H1 Se1 Y1 (space group P-6m2), uniaxial strain ε = +2.4% along [11-20] by revPBE => computed E_gap 1.43 eV
Hg1 Rb1 Sb1 (space group P-6m2) by HSEsol => computed E_gap 0.00 eV
Al3 Cu2 Ni1 (space group P4/mmm) by PBEsol => computed E_gap 0.00 eV
rock-salt LaSb (space group Fm-3m) by PBE => computed E_gap 0.00 eV; vs experimental value: band gap 0 eV (NaCl type, a metal, no gap)
Lu1 O8 Ta2 Y1 (space group P2) by HSE06 => computed E_gap 5.65 eV
Na2Li3B5O10 (space group P21/c) by HSE06 => computed E_gap 6.91 eV
In6S7 (space group P21/m) by HSE06@PBE => computed E_gap 0.58 eV; vs experimental value: band gap 0.93 eV (optical band-edge spectroscopy)
Cl6 Cs4 Sn1 (space group R-3c) by r2SCAN+rVV10 => computed E_gap 3.81 eV
Gd1 Li1 O2 (space group P21/c) by r2SCAN => computed E_gap 4.31 eV
B3 Ta3 W1 (space group Cmcm) by PBE => computed E_gap 0.00 eV
dolomite (CaMgC2O6) by SCAN => computed E_gap 5.76 eV
ScAl3N4 (space group P3m1) by PW91 => computed E_gap 3.09 eV
C1 Cs1 N1 O1 (space group R-3c) by HSE06 => computed E_gap 5.63 eV
Br1 O4 W1 Y1 (space group C2/m) by DD-r2SCANH with spin-orbit coupling => computed E_gap 4.47 eV
Mg1 S2 (space group Pa-3) by r2SCAN+rVV10 => computed E_gap 2.78 eV
Li2WO4·H2O (space group P1) by PBEsol => computed E_gap 5.11 eV
Cu1 Sb2 Sc1 (space group P4/nmm) by r2SCAN+rVV10 => computed E_gap 0.00 eV
Cd2 Na1 Rb1 Sb2 (space group P-3m1) by HSE06 => computed E_gap 0.38 eV
SmO(OH) (space group R3m) by r2SCAN (remark: 4f levels left out) => computed E_gap 4.79 eV
Re1 S2 Se2 V1, two-dimensional crystal, uniaxially strained in-plane by +1%, normal to a shortest lattice vector by PBEsol => computed E_gap 1.00 eV
Ca1 Li2 O4 Pb1 (space group I-42m), lattice fixed to that of Li2CaGeO4 by LDA => computed E_gap 1.66 eV
TaNb2CN2 (space group P-6m2) by PBE => computed E_gap 0.00 eV
Cd1 K1 Na1 Te2 (space group P3m1) by HSE06 => computed E_gap 1.41 eV
w-BN, -1.2% (10-10) biaxial strain by HSE06@PBE => computed E_gap 6.51 eV; vs experimental value: unstrained BN (hexagonal, P63/mmc): band gap 5.96 eV (quasi-direct)
Cd1 Ga2 Se4 (space group R-3m) by r2SCAN+D4 => computed E_gap 0.26 eV; vs experimental value: Cd1 Ga2 Se4 (defect chalcopyrite, I-4): band gap 2.43 eV (298 K)
Ba1 Cs4 O12 U3 (space group I-4m2) by HSE06 => computed E_gap 3.57 eV
BeInAlS4 (space group I-4) by HSE06 => computed E_gap 3.66 eV
Ni1 Ta3 (space group Pm-3m), lattice fixed to that of Mo3Ni by PBEsol => computed E_gap 0.00 eV
Ag2ZnI4 (space group I-4) by HSE06 => computed E_gap 3.16 eV
P2 Se5 (space group Fdd2) by LDA => computed E_gap 0.37 eV
Bi1 I2 Mg1 (space group R-3m) by rev-vdW-DF2 => computed E_gap 0.52 eV
RbLiLu2S4 (space group R-3m) by HSE06 => computed E_gap 3.12 eV